Praseodymium has an electron affinity of 0.11 eV. What is the electron affinity of neon? It is zero or negative, since the atom doesn't bind an extra electron. The electron affinity of phosphorus is 0.75 eV. Manganese has no positive electron affinity: its atomic anion is unbound. Carbon's electron affinity is 1.26 eV. Bismuth's electron affinity is 0.94 eV.